Computed values

the Ru-Hf-In compound Ru₂HfIn [Fm-3m] was studied in DFT-r2SCAN, where its atomic volume equals 16.5 Å3/atom. BaTiO₂S [Pm] (-2.4% strain applied along the [010] axis) was studied in DFT (LDA), where its atomic volume equals 17.1 Å3/atom. Within DFT-r2SCAN, the Li-La-Bi compound Li₃LaBi₂ [P-3m1] is found to have an atomic volume of 24.6 Å3/atom. Experimentally, it has a volume of 24.06 Å³/atom (200 K, diffraction). CaCd2Sb2 [P-3m1] was studied in PET-OMAD-S (machine-learned potential), where its atomic volume equals 27.8 Å3/atom. As measured, it has a volume of 28.44 Å³/atom (diffraction). InGaN2 [P3m1] (+3% biaxial strain in the (11-20) plane) was studied in DFT-PBE, where its atomic volume equals 14.5 Å3/atom. Within DFT-PBEsol, MnZnO2 [P3m1] is found to have an atomic volume of 12.5 Å3/atom. Within DFT-PBEsol, NaTlO₂ (sodium thallium oxide) [R-3m] (under biaxial strain of -3% in the (0001) plane) is found to have an atomic volume of 13.0 Å3/atom. Within DFT-r2SCAN, the Ce-Ir-Be compound CeIr₄Be₄ [P4₂/nmc] is found to have an atomic volume of 13.2 Å3/atom. Within DFT-PBEsol, rock-salt SnSe is found to have an atomic volume of 26.3 Å3/atom. When it is measured, the volume is 27.27 Å³/atom (diffraction). KNa2BN2 [I4/mmm] was studied in DFT-r2SCAN, where its atomic volume equals 15.2 Å3/atom. Sc(H₂PO₂)₃ [R-3] was studied in DFT-r2SCAN, where its atomic volume equals 11.5 Å3/atom. Within PET-OMAD-S (machine-learned potential), the Nb-W compound NbW₃ [Fm-3m] is found to have an atomic volume of 16.1 Å3/atom. TcAlSi (technetium aluminum silicide) [I4mm] was studied in DFT-r2SCAN, where its atomic volume equals 13.3 Å3/atom. L12 LuAl₃ [Pm-3m] was studied in PET-OMAD-S (machine-learned potential), where its atomic volume equals 17.9 Å3/atom. Within PET-OMAD-S (machine-learned potential), KCuO2 [C2/m] is found to have an atomic volume of 14.6 Å3/atom. In experiments on KCuO2 (Cmcm), the volume is 17.33 Å³/atom (diffraction). Within DFT (LDA), ordered In₀.₂₅Ga₀.₅Al₀.₂₅P [P-42m] is found to have an atomic volume of 21.0 Å3/atom.